DFT results

Formula; Space group; System; experiment; Method; Remark; Result
orthorhombic Ni6Pd2Sn3Sb; Pmm2; uniaxial strain ∥ [001]: +0.5%; -; r2SCAN; -; "N(E) within ~0.4 eV of EF 0.618 states/eV per atom; strain energy 0.175 meV/atom; axial stress under uniaxial loading (tensile positive) 0.699 GPa"
K3Er3NpS8; R-3m; -; -; r2SCAN+rVV10; -; energy offset ΔE to the next same-spin valence band 0.02 eV
orthorhombic Pd4PtSn; Cmmm; -; -; r2SCAN; -; "imaginary dielectric function ε2 (interband only) at 0.5 eV 89; imaginary dielectric function ε2 (interband only) at 0.75 eV 50; imaginary dielectric function ε2 (interband only) at 1 eV 44; imaginary dielectric function ε2 (interband only) at 1.25 eV 39; imaginary dielectric function ε2 (interband only) at 1.5 eV 30; imaginary dielectric function ε2 (interband only) at 2 eV 20"
Pd2ZrIn; Fm-3m; -; -; PBEsol; -; formation energy from the elements -0.7 eV/atom
C15 CaAl2; -; -; volume = 21.49 Å³/atom (diffraction); optB86b-vdW; -; volume 21 Å3/atom
monoclinic Ni3GaAs3; Cm; -; -; r2SCAN+rVV10; -; "volumetric mass density 7.57 g/cm3; energy above the convex hull of competing phases 101 meV/atom; cohesive energy Ec 4.11 eV/atom; density of states at the Fermi energy 0.37 per eV per atom"
monoclinic K3NpF6; P21/c; -; -; r2SCAN+U; -; "3p-projected electron count per K site in the occupied bands 6.0; mean energy of the filled potassium 3p states measured from the valence band edge -14.36 eV; 6d-projected electron count per Np site in the occupied bands 0.9; mean energy of the filled neptunium 6d states measured from the valence band edge -6.17 eV; 5f-projected electron count per Np site in the occupied bands 4.2; mean energy of the filled neptunium 5f states measured from the valence band edge -0.25 eV"
orthorhombic Ti3Nb2VN6; Pmm2; W substituting for Nb (W_Nb) (site 1 of 2), site fraction 1/8; -; PBEsol; -; ΔE_sub 2.0 eV
Fr2PdPo2; Immm; -; -; r2SCAN+rVV10; -; "effective mass of electrons along the crystallographic a axis 0.37 m₀; electron effective mass along b 0.42 m₀; c-axis electron effective mass 1.6 m₀"
orthorhombic ordered Rb0.5Li0.5DyO2; Cmcm; -; -; r2SCAN; -; "nearest-neighbour bond length d(Li–O) 1.92 angstrom; nearest-neighbour bond length d(Dy–O) 2.24 angstrom; nearest-neighbour bond length d(Rb–O) 2.91 angstrom"
monoclinic CsCeI4; C2/c; -; -; r2SCAN+U; -; "5p-projected electron count per Cs site in the occupied bands 6.0; mean energy of the filled cesium 5p states measured from the valence band edge -7.60 eV; 5d-projected electron count per Ce site in the occupied bands 1.7; 4f-projected electron count per Ce site in the occupied bands 1.2; mean energy of the filled cerium 4f states measured from the valence band edge -0.46 eV; 5p-projected electron count per I site in the occupied bands 5.4"
hexagonal MnRhP; P-62m; -; -; r2SCAN; -; "root-mean-square displacement of Mn along one axis at 298 K 0.083 angstrom; root-mean-square displacement of Rh along one axis at 298 K 0.072 angstrom; root-mean-square displacement of P along one axis at 298 K 0.071 angstrom"
rhombohedral Ba3Yb4O9; R3; -; volume = 16.37 Å³/atom (diffraction); r2SCAN; -; volume 16 Å3/atom
hexagonal TiCrC2; P63/mmc; -; -; PBEsol; -; "volumetric mass density 5.80 g/cm3; energy above the convex hull of competing phases 34 meV/atom; density of states at the Fermi energy 0.10 per eV per atom"
orthorhombic Na2GeP2; Ibam; -; -; r2SCAN; -; "hole effective mass along c 0.98 m₀; hole effective mass along the a axis 1.2 m₀; effective mass of holes in the b direction 9.8 m₀"
wurtzite GaP; P63mc; O on P's site, in the growth that favours it most; -; r2SCAN with HSE06 band edges; -; defect formation energy at mid-gap 2.25 eV
AgCu2TiS4; I-42m; -; -; r2SCAN; -; "unscreened plasma energy of the conduction electrons 1.59 eV; ħω of the lowest plasmon 17.90 eV; absorptance averaged over the solar spectrum in the opaque limit 68 %; light transmittance τv of a 10 nm layer 47 %; width of the energy range where the principal components of Re ε differ in sign 0.00 eV; mean interband ε″ (800–2500 nm) 7.0"
triclinic Na2ZrGe2O7; P-1; -; -; r2SCAN; -; "band center of the strongest IR absorption 707 1/cm; band strength A of the most intense IR absorption 1250 km/mol; total infrared intensity 9242 km/mol; maximum polar LO phonon wavenumber 957 1/cm"
TiSi-ended Ti5Si3 (10−11) (Mn5Si3 type) covered by Rh (001); -; -; -; r2SCAN+rVV10; this method failed its lab check; "interface separation energy 6.01 J m-2; W_adh (upper limit 2 × metal surface energy) 6.01 J m-2; contact angle θ 17 °"
triclinic Li4TeO5; P-1; -; -; r2SCAN; -; formation energy from the elements -1.9 eV/atom
monoclinic C9H8BrIOSe; P21; -; -; r2SCAN+rVV10; -; "4p-projected electron count per Se site in the occupied bands 3.8; mean energy of the filled selenium 4p states measured from the valence band edge -3.03 eV; 5p-projected electron count per I site in the occupied bands 4.9; mean energy of the filled iodine 5p states measured from the valence band edge -2.58 eV; 4p-projected electron count per Br site in the occupied bands 5.0; mean energy of the filled bromine 4p states measured from the valence band edge -3.26 eV"
monoclinic Sc2C2N4O; C2/c; -; -; HSE06+BSE; -; "binding energy of the first direct exciton 0.455 eV; refractive index at 589 nm including excitonic effects 2.519"
tetragonal Ga4GeO4; I-4; (301) surface plane; -; r2SCAN; -; surface energy per unit area 0.6 J m-2
monoclinic HfZrPtSe6; Cm; atomically thin sheet, layer number N = 1; -; rVV10; -; cleavage energy Ecl 0.4 J m-2
CsCeVS4; P21/m; -; -; r2SCAN+rVV10; -; theoretical VBM–CBM gap 0.1 eV
monoclinic ordered In1.75Ga0.25O3; C2/c; missing O atom (VO), 8f (0.13, 0.37, 0.04), growth conditions giving the lowest defect formation energy; -; r2SCAN with HSE06 band edges; further charges may be stable; defect formation energy at mid-gap -1.51 eV
Y3AsP2; I4/mmm; -; -; r2SCAN; -; "lightness (L*) 66; CIELAB a* 2; colour coordinate b* 1; chroma C* 2"
tetragonal Sc2NiAu; P4/mmm; -; -; r2SCAN; -; "partial DOS of Sc 3d states at EF per eV and Sc atom 0.66; partial DOS of Ni 3d states at EF per eV and Ni atom 0.54; partial DOS of Au 5d states at EF per eV and Au atom 0.093"
tetragonal Ti4NiBi2; I4/mcm; -; -; r2SCAN; -; shear modulus 53 GPa
trigonal NaYMnBr6; P-31c; -; -; r2SCAN+U+rVV10; -; "nearest-neighbour bond length d(Mn–Br) 2.70 angstrom; nearest-neighbour bond length d(Y–Br) 2.79 angstrom; nearest-neighbour bond length d(Na–Br) 2.95 angstrom"
cubic Y4RuCd; F-43m; -; -; r2SCAN; -; bulk modulus 61 GPa
Ag2CdSiTe2Se2; C2; (100) surface, ending in half a plane of Ag over Te; -; r2SCAN+rVV10; -; surface energy per unit area 0.3 J m-2